[r²SCAN] Os3CoTa3TiSb4 in No. 160: shear modulus = 82 GPa, Young's modulus = 215 GPa
[r²SCAN+rVV10 with HSE06 band edges] trigonal CdAs2O6 (10-10)/tetragonal PtS (101) interface: valence offset (film less substrate) = -3.36 eV, conduction offset (film less substrate) = -0.71 eV
[r²SCAN] HfZr2N in C2221: shear modulus = 73 GPa, Young's modulus = 187 GPa
[r²SCAN] TaNb(PO4)3 in R3c: electrons per atom (filled shells, Ta 5d) = 2.0, band centre from the valence band top (filled shells, Ta 5d) = -7.80 eV, electrons per atom (filled shells, Nb 4d) = 2.6, band centre from the valence band top (filled shells, Nb 4d) = -5.70 eV, electrons per atom (filled shells, P 3p) = 1.0, band centre from the valence band top (filled shells, P 3p) = -8.90 eV
[r²SCAN] Zn3Ir in No. 139, Mössbauer signal from 193Ir nuclei: isomer shift against Ir metal (Ir) = -0.84 mm/s
[r²SCAN+rVV10] Ba2SiTe5 in No. 62: formation energy = -1.14 eV per atom
[r²SCAN] SnGe3S4 in No. 47: volume = 20.8 Å³ per atom
[r²SCAN] Cd2BiAg3O6 in No. 12: specific heat at 300 K = 0.300 J/(g K)
[r²SCAN] rutile zinc(II) fluoride: field gradient Vzz (Zn) = 2.06 ×10²¹ V/m², field gradient's asymmetry (Zn) = 0.07, quadrupole coupling size (Zn) = 6.08 MHz, highest NQR line (Zn) = 1.82 MHz, field gradient Vzz (F) = -8.38 ×10²¹ V/m², field gradient's asymmetry (F) = 0.40
[r²SCAN+rVV10 with HSE06 band edges] trigonal SrMg2Bi2 (0001)/orthorhombic BiTaO4 (010) interface: valence offset (film less substrate) = 3.23 eV
[r²SCAN] Ga3CuIr4Y2 in No. 115: shear modulus = 31.7 GPa, Young's modulus = 89.2 GPa, Poisson ratio = 0.41, density = 11.5 g/cm³, hydrostatic bulk modulus = 156 GPa, universal anisotropy index = 0.82
[HSE06 + spin-orbit coupling] HgMgTe2 in No. 160: undoped Seebeck coefficient (600 K) = -418 μV/K, undoped Seebeck coefficient (900 K) = -291 μV/K
[r²SCAN] TaMoCo6 in P-6m2, on the lattice of TaMoRh6 (remark: doubtful): density of states within about 0.2 eV of the Fermi level = 1.256 states/eV per atom, spin polarisation near the Fermi level = -26.53 %, largest spin moment on one atom = 1.319 μB
[r²SCAN+rVV10] non-crystalline Sb–P–Te (30 at.% Sb, 8 at.% P and 62 at.% Te) (remark: a learned potential made the glass): harmonic heat capacity (100 K) = 0.173 J/(g K), harmonic heat capacity (150 K) = 0.191 J/(g K), harmonic heat capacity (200 K) = 0.199 J/(g K), harmonic heat capacity (250 K) = 0.203 J/(g K), harmonic heat capacity (300 K) = 0.205 J/(g K), harmonic heat capacity (400 K) = 0.208 J/(g K)
[r²SCAN+U] PuAcNa2O6 in No. 14: field gradient Vzz (Na) = -0.84 ×10²¹ V/m², field gradient's asymmetry (Na) = 0.40, quadrupole coupling size (Na) = 2.11 MHz, highest NQR line (Na) = 1.08 MHz, field gradient Vzz (Ac) = -29.7 ×10²¹ V/m², field gradient's asymmetry (Ac) = 0.68
[the study of adsorption in HSE06+D4 (starting from r²SCAN's structures)] AlWO4 in C2/m, (20-1) surface, slab: large: adsorption energy of CO by HSE06+D4 = -0.74 eV
[GAM] CrRh2 in P63/mmc, (10-10) surface, 4.6 Å film (remark: doubtful): net magnetic moment = 0.24 μB per atom
[r²SCAN] Si0.967Ta0.033C in No. 216, chemically disordered alloy: formation energy = -0.25 eV per atom
[r²SCAN+rVV10] Ga2In3P3As2 in No. 44: calculated smallest direct gap = 0.834 eV
[LAK] VCl3 in R-3: calculated least direct gap = 0.88 eV [expt.: VCl3 (R-3): band gap = 2.08 eV (film, 1 layer, 4.3 K, scanning tunnelling spectroscopy)]
[r²SCAN] Ga5Mn2Zr in No. 139: mean Bader basin volume (Zr) = 14.8 Å³, mean Bader basin volume (Mn) = 12.6 Å³, mean Bader basin volume (Ga) = 16.8 Å³
[r²SCAN+rVV10 with HSE06 band edges] CuLi2NaBr4 in No. 121, Mg atom occupying a Cu lattice site (remark: further charges may be stable): unpaired electrons (charge +1) = 0.00, unpaired electrons (charge 0) = 1
[PBEsol+SOC] NpCs2Cl6 in No. 225: largest spin moment on one atom = 2.743 μB, largest orbital moment on one atom, in size = 3.868 μB
[r²SCAN] ZnNi2La in No. 166: unscreened plasma energy of free electrons = 3.91 eV, least unscreened plasma energy over polarisations = 2.75 eV, lowest plasmon = 12.25 eV, plasmonic quality −ε1/ε2 at 633 nm = 0.11, sunlight absorbed by an opaque piece = 39 %, daylight through a 10 nm film = 24 %
[r²SCAN+rVV10] Rb2SnSb2Se6 in P-3, 119Sn Mössbauer spectrum: isomer shift against CaSnO3 or SnO2 (Sn) = 1.42 mm/s, quadrupole splitting (Sn) = 0.10 mm/s, field gradient Vzz (Sn) = -1.24 ×10²¹ V/m², field gradient's asymmetry (Sn) = 0.00
[r²SCAN+U+rVV10] MnBiFrCl6 in No. 149: calculated least direct gap = 4.11 eV, calculated band gap with spin-orbit coupling = 2.98 eV
[HSE06] bismuth silicon oxide in No. 197: calculated band gap = 3.68 eV [expt.: band gap = 3.25 eV (sillenite, single crystal)]
[r²SCAN+rVV10 shifted to the HSE06 gap] C23H16O in No. 2: refractive index at 589 nm (at 28° from b) = 1.76, refractive index at 589 nm (at 25° from c) = 2.03, refractive index at 589 nm (at 41° from a) = 2.13
[r²SCAN] CaTi4(PO4)6 in R-3, Ca and Ti on each other's sites, charge: 0: energy to exchange two nearby atoms = 4.74 eV
[r²SCAN] Sc8PTe3Se3 in No. 166: unscreened plasma energy of free electrons = 2.21 eV, least unscreened plasma energy over polarisations = 1.47 eV, lowest plasmon = 17.02 eV, plasmonic quality −ε1/ε2 at 633 nm = 0.26, sunlight absorbed by an opaque piece = 53 %, daylight through a 10 nm film = 54 %
[r²SCAN] silver vanadium trioxide in No. 11: mean Bader charge (Ag) = 0.82 e, mean Bader charge (V) = 2.27 e, mean Bader charge (O) = -1.03 e
[r²SCAN] W2TbLiO8 in No. 13: electron density of states mass = 5.7 m_e, effective density of conduction states at 300 K = 3.4e+20 per cm³, distance to the next conduction band = 0.00 eV, hole mass = 3.6 m_e, hole density of states mass = 4.2 m_e, effective density of valence states at 300 K = 2.2e+20 per cm³